Computed values

Calculations on half-Heusler LiCdAs in F-43m with r2SCANh yield a mean atomic volume of 21 Å³ per atom.

With r2SCAN+U, we obtain for LiCoGeO4 in Imma (non-spin-polarized) a mean atomic volume of 9 Å³ per atom.

Calculations on epsilon-ZrH2 with r²SCAN yield a mean atomic volume of 9 Å³ per atom. Measurements on ZrH2 (I4/mmm) find a volume of 9.25 Å³/atom (diffraction).

Calculations on LaAlGe in I4_1md (+1.2% (001) biaxial strain) with PBEsol yield a mean atomic volume of 23 Å³ per atom. Experimentally, unstrained LaAlGe (I41md) has a volume of 23.23 Å³/atom (diffraction).

Calculations on hcp Zn in P63/mmc (at 15 GPa) with MACE-MPA-0 (machine-learned potential) (remark: doubtful: it relaxed to a cell whose proportions differ from the given one's by over 8%) yield a mean atomic volume of 13 Å³ per atom. As measured, Zn (P63/mmc) at ambient pressure has a volume of 15.21 Å³/atom (diffraction).

Calculations on Na2TiIrO6 in P2_1/c with r2SCAN+U yield a mean atomic volume of 11 Å³ per atom.

With PBEsol, we obtain for La3PbTe4 in Pm-3m a mean atomic volume of 33 Å³ per atom.

Calculations on Na3BH4 in I-4m2 with r²SCAN yield a mean atomic volume of 17 Å³ per atom.

Calculations on TiGeO4 in Cmmm (-1% (100) biaxial strain) with PW91 yield a mean atomic volume of 10 Å³ per atom.

With r²SCAN, we obtain for Na4OBr2 in I4/mmm a mean atomic volume of 21 Å³ per atom. As measured, it has a volume of 21.77 Å³/atom (diffraction).

With PBEsol, we obtain for CoGa3 in P4/mmm a mean atomic volume of 14 Å³ per atom. As measured, CoGa3 (P42/mnm) has a volume of 15.33 Å³/atom (diffraction).

With PBE, we obtain for Sr2AlPaO6 in I4/m a mean atomic volume of 14 Å³ per atom.